Calculated properties

Compound, Space group, Case, Functional, Result, measured
Li2InPO2N2, Pmn2_1, -, DFT-HSE06, formation enthalpy -1.3 eV per atom, -
CrB-type niobium monoboride, -, -, HSEsol, calculated bandgap energy 0.0 eV, "band gap 0 eV (a metal, no gap)"
strontium nitride fluoride, R-3m, -, DFT-HSE06, calculated bandgap energy 2.6 eV, -
NaCaAt3, P6_3/mmc, -, PET-MAD-S 1.6 (machine-learned potential), frequency of the lowest Γ-point optical mode (negative values denote imaginary frequencies) -80.43 cm^-1, -
Sr2Ca, I4/mmm, -, DFT-r2SCAN, energy width ΔE of the hyperbolic window 0.00 eV; average imaginary part of the interband relative permittivity (800–2500 nm) 24, -
Hf4PbGe, I422, -, r²SCAN+SOC, formation enthalpy -0.3 eV per atom, -
Tl2Cu(SeO3)2, C2/m, -, r²SCAN+rVV10, energy above the convex hull 33 meV/atom; cohesive energy 3.70 eV per atom; ρ 6.43 g/cm3; heat of formation with spin-orbit effects included -0.823 eV per atom, -
Li2Tl2PaSe4, C2/m, -, r²SCAN+rVV10, total magnetic moment per atom 0.0 μB/atom, -
YbSnF6, R-3, -, DFT-r2SCAN, average net Bader charge per Yb atom 1.96 e; average net Bader charge per Sn atom 2.71 e; average net Bader charge per F atom -0.78 e, -
KNiAsF6, P3, -, r²SCAN+U shifted to the HSE06 gap, direct absorption edge (α = 1 μm⁻¹) 5.57 eV; calculated blueshift of the absorption onset from the bandgap 0.04 eV; direct absorption edge (α = 10 μm⁻¹) 6.68 eV; α_direct at λ = 589 nm 0.00 per μm; ideal solar cell efficiency for a 0.5 μm thick absorber with direct absorption only 0.0 %, -
BaSrLa2Au8, Immm, -, r²SCAN+D3(BJ)-ATM, formation enthalpy -0.8 eV per atom, -
Ba3Hf2O7, I4/mmm, p-type transport, HSE06+SOC, S at carrier concentration 1e+18 cm⁻³ and T = 900 K 862 uV/K; S at carrier concentration 1e+19 cm⁻³ and T = 900 K 664 uV/K; S at carrier concentration 1e+20 cm⁻³ and T = 900 K 466 uV/K; S at carrier concentration 1e+21 cm⁻³ and T = 900 K 268 uV/K, -
NaYSiS4, P2_1/m, -, DFT-HSE06, calculated minimum direct energy gap 3.57 eV; calculated band gap including spin-orbit coupling 3.36 eV, -
InGa2AlP4, C2/m, at the lattice parameters of InGa2AlAs4, DFT-r2SCAN, frequency of the lowest Γ-point optical mode (negative values denote imaginary frequencies) -106.7 cm^-1, -
(10-10)-oriented BaMg2P2 surface, P-3m1, "terminated by a half layer of Ba, with MgP beneath, from the bulk band edges", DFT-HSE06, CBM depth below vacuum 1.4 eV, -
BaCu2P4, Fddd, -, DFT-r2SCAN, distance between nearest phosphorus atoms 2.18 Å; Cu–P nearest-neighbor distance 2.30 Å; Ba–P nearest-neighbor distance 3.22 Å, -